DFT results

* HfS2 (P6_3/mmc), isolated sheet, thickness of 2 layers: PBE+D3(BJ) cleavage energy 0.40 J/m²
* BaH2SI2 (Pnma): r²SCAN+rVV10 ΔEf -1.14 eV per atom
* ZnBe2MoN4 (I-4): HSE06 calculated energy gap 3.28 eV
* Zn(NH3)CN2 (Pna2_1): r²SCAN+rVV10 ΔEf -0.27 eV per atom
* Na2RuIrO6 (C2/m): r²SCAN+rVV10 ΔEf -1.31 eV per atom
* cubic NbC: PBEsol bulk elastic modulus 322 GPa [lab value: bulk modulus = 296 GPa]
* Cd3STe2 (I-4m2): PBEsol ΔEf -0.43 eV per atom
* CaSiO3 (I4/mcm): r2SCAN volume per atom 9.1 Å^3/atom [lab value: CaSiO3 (P-1): volume = 13.23 Å³/atom (diffraction)]
* β-GaSe (P63/mmc), sheet, 1 layer: PBE+D3(BJ) cleavage energy 0.30 J/m²
* LiTlTeO3 (R3m): r2SCAN volume per atom 18.3 Å^3/atom
* Al2VO4(PO4) (P-4): r2SCAN theoretical density 2.14 g/cm^3, E_compound − E_competing phases 33 meV atom⁻¹, E_coh 5.99 eV per atom
* CsCl-type LiAg: PET-OMAD-S (machine-learned potential) (remark: without LO-TO splitting) maximum zone-center phonon frequency (no LO-TO splitting) 338 cm^-1
* ThFeSi (P4/nmm): r2SCAN volume per atom 19.2 Å^3/atom
* Al2PSb (P-4m2): PBEsol (remark: doubtful) me* 0.20 m_0
* Cs2K2Ta4S11 (C2): r2SCAN ΔEf -1.37 eV per atom
* Co5Pd (P-62m): r2SCAN volume per atom 11.5 Å^3/atom
* A15 Nb3Sb: r2SCAN volume per atom 18.4 Å^3/atom [lab value: volume = 18.19 Å³/atom (diffraction)]
* NiPdH2 (I4_1/amd): r2SCAN magnetic moment per atom 0.00 Bohr magnetons per atom
* inverse perovskite Sr3NSb: LDA volume per atom 26.3 Å^3/atom
* Rh3Co/Rh(111) under −1% strain: PBE d-band centre position Ed -1.90 eV, minimum exchange energy with the second layer -0.36 eV, residual of OH from the linear scaling relationship (LSR) -0.01 eV, ORR overpotential 1.43 V
* Hg5O2 (P-1), temperature: 600, doping: 20: a relaxation time of 10 fs in r²SCAN maximum p-type power factor at 600 K (τ = 10 fs) 57.9 μW/(cm K²)
* RbLiPt (P4/nmm): r2SCAN theoretical density 6.32 g/cm^3, E_compound − E_competing phases 235 meV atom⁻¹, E_coh 2.86 eV per atom
* Cd recoil in GaN under −2.5% strain: PBEsol with the dimer method barrier height for the return path 0.523 eV
* LiMoN2 (R-3m): r2SCAN ΔEf -0.58 eV per atom [lab value: LiMoN2 (R3): formation enthalpy = -390 kJ/mol (high-temperature calorimetry)]